DFT results

Task: estimate the DFT-PBEsol result for BeTe in F-43m (-0.5% uniaxial strain along [111]).
Answer: lattice constant a 5.601 Å, density 5.163 g/cm³, mean distance to the nearest neighbour 2.421 Å, shortest distance from Te to its first shell of neighbours 2.421 Å, longest distance from Te to its first shell of neighbours 2.427 Å and mean transverse strain 0.089 %
Experiment gives unstrained BeTe (sphalerite, F-43m) a = 5.626 Å (298 K). Experiment gives unstrained BeTe (zincblende, F-43m) a density of 5.09 g/cm³ (calculated density).

Task: estimate the DFT-PBE result for tetragonal ZrO$_{2}$ (ε$_{biax}$ = -1.2% in the (001) plane).
Answer: calculated smallest direct gap 4.236 eV
Measurements on ZrO2 (tetragonal, P42/nmc) find a smallest direct gap of 5.87 eV (film, nanostructure, 5 nm layers in Al2O3 nanolaminate, Al2O3 absorption subtracted, optical transmission and reflection).

Q: What does MACE-MPA-0 (machine-learned potential) give for AlB2-type TaB$_{2}$ (+5.4% [1$\bar{1}$00]/[0001] shear strain)?
A: The lowest optical phonon at the zone centre (negative if imaginary) is 311.2 cm⁻¹.

Task: estimate the DFT (LDA) result for antifluorite Rb2S in Fm-3m.
Answer: lowest optical phonon at the zone centre (negative if imaginary) 86.09 cm⁻¹, mean electronic relative permittivity 3.382, long-wavelength refractive index (mean over directions) 1.839 and birefringence (extraordinary less ordinary index) 0.000

Q: What does DFT-r2SCAN give for AlB2-type TiB$_{2}$?
A: The resistivity from phonons at 300 K (in the basal plane) is 6.361 μΩ cm, the resistivity from phonons at 300 K (along c) is 8.011 μΩ cm, the electron-phonon coupling constant λ is 0.124 and the electrons' mean free path at 300 K is 37.54 nm.
When TiB2 (P6/mmm) is measured, the resistivity is 6.6 μΩ cm (single crystal, 298 K, four-point ac impedance) and the resistivity is 6.5 μΩ cm (single crystal, along c, 293 K).

Q: What does DFT-PBE give for Pt in Fm$\bar{3}$m, cubic?
A: The elastic constant C44 is 59.54 GPa, the Poisson's ratio (Hill average) is 0.402, the longitudinal speed of sound in a polycrystal is 3.931 km/s, the transverse speed of sound in a polycrystal is 1.589 km/s and the elastic Debye temperature is 214.3 K.
As measured, it has a C44 of 76 GPa (fcc), a Poisson's ratio of 0.39 (fcc, 293 K), a longitudinal speed of sound of 3.96 km/s (polycrystal, 293 K), a transverse speed of sound of 1.67 km/s (polycrystal, 293 K) and a Debye temperature of 225 K (average value).

Q: What does DFT-r2SCAN give for Sr$_{3}$PbS$_{4}$ in I4/mmm, tetragonal?
A: The hole mass in the heaviest direction is 21.38 mₑ, the holes' distance to the next band at their edge is 1.17 eV, the electrons' least distance to the next band, among the states near their edge is 0.08 eV, the holes' least distance to the next band, among the states near their edge is 1.07 eV, the distance from the electrons' edge to the other spin's is 0.00 eV and the distance from the holes' edge to the other spin's is 0.00 eV.

Task: estimate the RPBE result for a Re atom occupying a Mo lattice site in HfZrWMo$_{3}$ in R3m, rhombohedral (sublattice concentration 1/12).
Answer: density of states within about 0.4 eV of the Fermi level 0.539 states/eV per atom

Q: What does DFT-r2SCAN give for Fe$_{3}$Co$_{4}$Al in I4$_{1}$/amd, tetragonal?
A: The largest atomic moment is 3.08 μB, the magnetisation is 1.91 T, the size of the spin polarisation at Fermi level is 83 % and the lead of parallel spins over the best other order is 220 meV per magnetic atom.

Q: What does r2SCAN+rVV10 give for BiTeO$_{3}$F in P2$_{1}$, monoclinic?
A: The volume is 15.2 Å³/atom.

Task: estimate the DFT-PBE result for RuO$_{2}$ (1 0 0) in P4$_{2}$/mnm, tetragonal.
Answer: work function 5.70 eV
Measurements on RuO2 (P42/mnm) find a work function of 5 eV.

Task: estimate the DFT-HSE06 result for MgO in Fm$\bar{3}$m, cubic (+2.25% [001]/[110] shear strain).
Answer: calculated smallest direct gap 6.341 eV
Experimentally, unstrained MgO (Fm-3m) has a band gap of 7.8 eV.

Q: What does DFT-r2SCAN give for SrVO$_{2}$(PO$_{4}$) in P2$_{1}$/c, monoclinic?
A: The density is 3.86 g/cm³, the energy above competing phases is -12 meV/atom and the cohesive energy is 5.81 eV/atom.

Task: estimate the DFT-PBE result for hexagonal MgB$_{2}$ (ε$_{biax}$ = -1.6% in the (11$\bar{2}$0) plane).
Answer: density of states within about 0.2 eV of the Fermi level 0.232 states/eV per atom, mean Fermi velocity 8.425 10⁵ m/s, Drude plasma energy (mean over directions) 7.191 eV, resistivity times mean free path, ρλ (mean over directions) 8.771 10⁻¹⁶ Ω m², energy relative to the unstrained cell 5.997 meV/atom and mean in-plane stress, positive in tension -6.441 GPa
As measured, MgB2 (P6/mmm) has a plasma energy of 6.3 eV (roughly, along c, from the spectral weight below 1.7 eV, at room temperature, by ellipsometry and reflectivity, on a single crystal).

Q: What does DFT-r2SCAN give for K$_{2}$NbO$_{3}$(OH) in Pm, monoclinic?
A: The electronic permittivity by r2SCAN is 3.67.

Task: estimate the spline MEAM (force field) result for body-centered cubic Ta (ε$_{biax}$ = +1% in the (001) plane).
Answer: energy relative to the unstrained cell 2.946 meV/atom and mean in-plane stress, positive in tension 2.512 GPa

Q: What does DFT-PBE give for Ni$_{2}$PtGe in I4/mcm, tetragonal?
A: The density is 12.32 g/cm³, the energy above competing phases is -1 meV/atom, the cohesive energy is 5.00 eV/atom and the states at Fermi level is 0.35 per eV per atom.

Task: estimate the DFT-r2SCAN result for HfSCl in Pmmn, orthorhombic.
Answer: energy of formation -1.87 eV/atom

Q: What does DFT (LDA) give for the neutral Cd vacancy (next to 2 S and 2 Se) in Cd$_{2}$Zn$_{2}$S$_{3}$Se in Pmm2, orthorhombic (32-atom host supercell)?
A: The calculated widest gap near the Fermi level is 1.202 eV and the calculated gap between filled and empty levels is 0.000 eV.

Q: What does DFT-PBE give for LiPtAl$_{2}$ (1 1 1) in Fm$\bar{3}$m, cubic?
A: The surface energy is 1.16 J/m2.

Q: What does DFT-PBE give for a sheet of Hf$_{2}$Te$_{3}$S$_{3}$ (both in-plane lattice constants changed by +3%)?
A: The calculated band gap is 0.00 eV.

Q: What does r2SCAN+rVV10 give for TlHf2Te4 in P-3m1?
A: The energy of formation is -0.83 eV/atom.

Q: What does non-SCC DFTB (tight binding) give for α-quartz SiO$_{2}$ in P3$_{1}$21, trigonal (ε$_{biax}$ = +1.5% in the (0001) plane)?
A: The volume is 12.7 Å³/atom.
In the lab, unstrained SiO2 (P3221) shows a volume of 12.55 Å³/atom (diffraction).

Task: estimate the DFT-PBEsol result for BaPt2 in Fd-3m.
Answer: density 14.24 g/cm³ and states at Fermi level 0.56 per eV per atom